Simulation summary

We ran r2SCAN+U+rVV10 on titanium(III) chloride (space group C2/c, no. 15) and found that its E above hull is 0.0 meV per atom and its crystallographic density Dx is 2.65 g/cm^3. Measurements on TiCl3 (hexagonal) find a density of 2.64 g/cm³ (298 K). We ran r2SCAN meta-GGA on CaFe2PN (space group Cmcm, no. 63) and found that its V/N is 13.3 Å^3/atom. When Ni9Cu2Ga (space group P4/mmm, no. 123) is calculated with r2SCAN meta-GGA, the (ρλ)_max (worst transport axis) is 9.76 ×10⁻¹⁶ Ω m² and the spin polarization of the current is 48 %. When CuZnGaSe3 (space group Cm, no. 8) is calculated with HSE06 hybrid DFT, the magnetic moment per atom is 0.00 Bohr magnetons per atom. When VNiB3 (space group I41/amd, no. 141) is calculated with r2SCAN meta-GGA, the formation energy is -0.57 eV atom⁻¹. When Sc6CuSe2 (space group P-62m, no. 189) is calculated with r2SCAN meta-GGA, the (ρλ)_max (worst transport axis) is 55.1 ×10⁻¹⁶ Ω m² and the spin polarization of the current is 22 %. When Ni2Pd3 (space group C2/c) is calculated with r2SCAN meta-GGA, the shear modulus of elasticity is 57 GPa. When Ba4Nd2Cu2O9 (space group P-4n2, no. 118) is calculated with r2SCAN meta-GGA (remark: 4f levels left out), the E above hull is 0.0 meV per atom, the crystallographic density Dx is 6.63 g/cm^3 and the net moment of the non-4f electrons is 0.00 μB per formula unit. We ran r2SCAN meta-GGA on Mg2HfSnO6 (space group R3, no. 146) (remark: signs depend on the cell's orientation) and found that its second-order nonlinear coefficient d33 is -3.67 pm/V, its second-order nonlinear coefficient d22 is 1.60 pm/V, its second-order nonlinear coefficient d31 is 0.73 pm/V and its second-order nonlinear coefficient d11 is -0.42 pm/V. When a Td-WTe2 contact to ML MoSSe (S side down) is calculated with r2SCAN+rVV10, the work of adhesion W_adh for rigid separation is 0.279 J m⁻², the height of the monolayer above the substrate surface is 3.391 Å, the WF of the contact is 4.436 eV and the vacuum level change (sheet-covered minus bare surface) is -0.488 eV. We ran r2SCAN meta-GGA on Ir3InGa2 (space group P4/mmm, no. 123) and found that its number of electrons in occupied 5d states per Ir atom is 8.1, its occupied Ir 5d band centre relative to EF is -3.02 eV, its number of electrons in occupied 5s states per In atom is 0.9, its occupied In 5s band centre relative to EF is -7.36 eV, its number of electrons in occupied 5p states per In atom is 2.1 and its occupied In 5p band centre relative to EF is -4.72 eV. When Cd4SiS6 (space group Cc, no. 9) is calculated with r2SCAN meta-GGA, the E above hull is 0.0 meV per atom, the cohesive energy Ec is 3.24 eV atom⁻¹ and the crystallographic density Dx is 4.32 g/cm^3. Experiment gives it a density of 4.422 g/cm³ (monoclinic, calculated from X-ray cell). We ran r2SCAN+rVV10 on RbAg2PSe2S2 (space group C2) and found that its E above hull is 8 meV per atom, its cohesive energy Ec is 3.31 eV atom⁻¹ and its crystallographic density Dx is 4.77 g/cm^3. We ran r2SCAN+rVV10 on K2NpI4Cl2 (space group C2/m) and found that its E above hull is 37 meV per atom, its cohesive energy Ec is 3.38 eV atom⁻¹, its crystallographic density Dx is 4.32 g/cm^3 and its formation energy E_f calculated with spin–orbit coupling (SOC) is -1.681 eV atom⁻¹. When Ga4AlBN6 (space group R3, no. 146) (at 4 GPa) is calculated with PET-OMAD-S (machine-learned potential), the minimum optical phonon frequency ω_min at the Γ point (imaginary modes negative) is 157.2 cm^-1. We ran r2SCAN meta-GGA on monoclinic magnesium pyroborate and found that its crystallographic density Dx is 2.91 g/cm^3, its energy relative to competing phases is -15 meV per atom and its cohesive energy Ec is 6.18 eV atom⁻¹. As measured, it has a density of 2.91 g/cm³ (suanite, calculated from X-ray cell). We ran r2SCAN meta-GGA on CrCoGe (space group P63/mmc, no. 194) and found that its V/N is 12.6 Å^3/atom. In experiments on CrCoGe (P63/mmc), the volume is 12.43 Å³/atom (300 K, diffraction). When Se substituting for As at the Au(001)/GaAs(001) interface (1.56×10¹⁴ per cm²) is calculated with r2SCAN meta-GGA (remark: a lone dopant may differ; an idealized interface; this method failed its lab check on Si and Ge), the n-type Schottky barrier ΦBn is 0.29 eV and the Schottky barrier height for holes is 0.67 eV. When Ag2CdSnTe4 (space group I-42m, no. 121) is calculated with r2SCAN+rVV10, the shortest Ag–Te bond length is 2.76 Å, the shortest Sn–Te bond length is 2.78 Å and the shortest Cd–Te bond length is 2.85 Å. When Co3Al2Si (space group P4/mmm) (spins alternating (100) planes) is calculated with r2SCAN meta-GGA, the magnetic moment per atom is 0.00 Bohr magnetons per atom. We ran r2SCAN meta-GGA on BiInWO6 (space group P-31c) and found that its m* of holes parallel to the (001) plane is 0.59 mₑ and its hole effective mass along [001] is 0.53 mₑ. When TaNbN2 (space group Cm, no. 8) (at 12 GPa) is calculated with r2SCAN meta-GGA, the electronic density of states near the Fermi level (within about 0.2 eV) is 0.236 states/eV per atom. We ran r2SCAN meta-GGA on Hf6GeBi2 (space group P-62m, no. 189) and found that its L* is 82, its a* coordinate in CIELAB color space is -8, its CIE b* is 13 and its colour coordinate C* (CIELAB) is 15. We ran HSE06 + spin-orbit coupling on calcium magnesium silicide (space group Pnma, no. 62) and found that its intrinsic b-axis thermopower at 900 K is -148 μV/K.